Al₂ZrO₅ (space group Cmcm)
functional: r2SCAN
V/N: 9.5 A^3/atom

Mg₂RhGa₃ (space group P6₃/mmc)
functional: r2SCAN
V/N: 16.4 A^3/atom

InGaO₃ II
functional: PET-OMat-S (machine-learned potential)
V/N: 12.0 A^3/atom
lab value: volume = 11.42 Å³/atom (diffraction)

EuRuCdH6 (space group F-43m)
functional: r2SCAN
V/N: 10.1 A^3/atom

CaO₃ (space group Aea2), under biaxial strain of +1% in the (001) plane
functional: r2SCAN
V/N: 12.2 A^3/atom

CsAgCdCl₄ (space group P2₁/m)
functional: r2SCAN+rVV10
V/N: 29.1 A^3/atom

Ti5In2N3 (space group R-3m)
functional: r2SCAN
V/N: 13.4 A^3/atom

Ag₃₂F (space group Pm3̄m), without spin polarization
functional: r2SCAN
V/N: 17.3 A^3/atom